Computed values

Task: estimate the DFT-HSE06 result for a complex of Co in an interstitial position and a substitutional Ge dopant (Co_{i}–Ge_{Si}) in silicon (Si).
Answer: net spin moment (charge +1) 2 μB

Task: estimate the DFT-HSE06 result for RuNaKO4 (space group P2_1/m).
Answer: sizes of the largest moments within atomic spheres (Ru) 0.82 μB and sizes of the largest moments within atomic spheres (O) 0.18 μB

Q: What does r2SCAN+U give for trirutile Fe2LiF6 (space group P4_2nm) (T/K = 300)?
A: The frequency below which heat is carried in 100 nm grains (50%) is 78 cm-1 and the frequency below which heat is carried in 100 nm grains (90%) is 183 cm-1.

Q: What does DFT-r2SCAN give for Al3Zr3N (space group Fd-3m)?
A: The mean Bader charge (Zr) is 1.28 e, the mean Bader charge (Al) is -0.64 e and the mean Bader charge (N) is -1.90 e.

Task: estimate the r2SCAN with HSE06 band edges result for Ce on Mg's site in MgGa2GeN4 (space group I-42m) (in the growth that favours it most) (remark: further charges may be stable).
Answer: formation energy with Fermi level at valence band top (charge +2) -1.21 eV and formation energy with Fermi level at valence band top (charge +1) 0.41 eV

Task: estimate the r2SCAN+rVV10 with HSE06 band edges result for O incorporated on the P sublattice (O_{P}) in HgNa4P2 (space group R-3m) (remark: further charges may be stable).
Answer: transition level above valence band (+1/-1) 1.01 eV and transition level below conduction band (+1/-1) 0.58 eV

Task: estimate the r2SCAN+U result for Co3Cs4F10 (space group P-1).
Answer: electrons per atom (filled shells, Cs 5p) 6.0, band centre from the valence band top (filled shells, Cs 5p) -6.82 eV, electrons per atom (filled shells, Co 3d) 7.2, band centre from the valence band top (filled shells, Co 3d) -2.34 eV, electrons per atom (filled shells, F 2p) 5.8 and band centre from the valence band top (filled shells, F 2p) -3.52 eV

Q: What does DFT-r2SCAN give for La2Pd3CuGa4 (space group P-4m2) (-2.4% uniaxial strain along [100], other dimensions held) (remark: doubtful)?
A: The density of states within about 0.2 eV of the Fermi level is 0.584 states/eV per atom and the energy relative to the unstrained cell is 5.768 meV/atom.

Q: What does DFT-HSE06 give for Ta2Mn4O9 (space group P-3c1)?
A: The computed band gap is 4.12 eV.
As measured, it has a band gap of 3.5 eV (powder, UV-vis diffuse reflectance).

Task: estimate the r2SCAN+rVV10 with HSE06 band edges result for P212121 BaSiO3(001) on P-31m PbSb2O6(11-20).
Answer: valence offset (film less substrate) -1.43 eV and conduction offset (film less substrate) 1.81 eV

Task: estimate the DFT-r2SCAN result for RhCoMg2O6 (space group R3).
Answer: computed band gap 0.00 eV

Q: What does DFT-HSE06 give for Pt incorporated on the Cd sublattice (Pt_{Cd}) in zinc-blende cadmium selenide (space group F-43m) (site fraction 1/16) (remark: doubtful: it includes the strain energy of another functional's geometry)?
A: The substitution energy is 3.43 eV.

Q: What does r2SCAN with HSE06 band edges give for Zr incorporated on the La sublattice (Zr_{La}) in lanthanum disilicate (La2Si2O7) (space group C2/m) (remark: further charges may be stable)?
A: The transition level above valence band (+1/0) is 5.22 eV and the transition level below conduction band (+1/0) is 1.01 eV.

Task: estimate the DFT-r2SCAN result for Sr2Pt2Zn3 (space group C2/m).
Answer: volume 21.7 Å³ per atom

Task: estimate the DD-RSH-CAM with spin-orbit coupling result for bismuth oxide (Bi2O3) (space group P6_2).
Answer: computed band gap 3.82 eV
When Bi2O3 (α) is measured, the band gap is 2.85 eV (indirect).

Task: estimate the r2SCAN+rVV10 with HSE06 band edges result for KYS2(0001) on a SrY2O4(100) substrate.
Answer: valence offset (film less substrate) 1.19 eV and conduction offset (film less substrate) -0.86 eV

Q: What does B3LYP give for lithium metagermanate (Li2GeO3) (space group Cmc2_1)?
A: The formation energy is -2.16 eV per atom.

Q: What does DFT-r2SCAN give for ZrBiO4 (space group P-1) (T/K = 600)?
A: The cubic forces at classical thermal displacements percent of harmonic is 20, the four phonon percent of heat carrying phonons scattering is 13 and the tunnelling percent of conductivity is 48.

Task: estimate the DFT-r2SCAN result for Na2HfTeO6 (space group R-3).
Answer: formation energy -2.26 eV per atom

Task: estimate the DFT-r2SCAN result for Fe2YbSi2 (space group I4/mmm).
Answer: formation energy -0.48 eV per atom

Task: estimate the r2SCAN+U result for UInNaCl6 (space group P-31c).
Answer: electron density of states mass 17 m_e, effective density of conduction states at 300 K 1.7e+21 per cm³, distance to the next conduction band of its spin 0.00 eV, distance to the conduction bottom of the other spin 0.93 eV, hole mass 1.5 m_e and hole density of states mass 0.90 m_e

Task: estimate the r2SCAN+rVV10 result for SrSb2S4 (space group P21/c).
Answer: mean Bader charge (Sr) 1.58 e, mean Bader charge (Sb) 1.26 e and mean Bader charge (S) -1.02 e

Q: What does DFT-r2SCAN give for a (111)-oriented surface of VNa5O5 (space group Pbcm) (terminated by half a plane of Na4O2 over 2 Na)?
A: The filled surface states above valence top is 0.43 eV, the empty surface states below conduction bottom is 0.11 eV and the tensile surface stress averaged over directions is -0.2 N/m.

Q: What does DFT-r2SCAN give for Al2ZnMo (space group I-4m2)?
A: The net magnetic moment is 0.00 μB per atom.